Calculated properties

Q: What does HSE06 hybrid DFT give for a substitutional O impurity at the F site neighboring a substitutional Y impurity at the Ca site (O$_\text{F}$–Y$_\text{Ca}$) in α-calcium fluoride (remark: the host may rearrange around O_F–Y_Ca(+2); shallow levels aren't counted)?
A: The highest charge state in which the defect is stable is 2 e.

Q: What does r2SCAN meta-GGA give for WC-type chromium monocarbide?
A: The ⟨V$_{Bader}$⟩(Cr) is 7.7 Å³ and the ⟨V$_{Bader}$⟩(C) is 8.7 Å³.

Q: What does r²SCAN+rVV10 with HSE06 band edges give for N on Se's site in As2SeS2 (P21/c) (in the growth that favours it most)?
A: The formation energy for E$_F$ in the middle of the band gap is 2.94 eV.

Task: estimate the a hybrid's calculation of manganese's light (HSE06 ΔSCF on r²SCAN+U's structure, scaled to measurement) result for ZnGaAlO$_4$ (Imma, No. 74).
Answer: E$_{em}$(Mn²⁺) 2.406 eV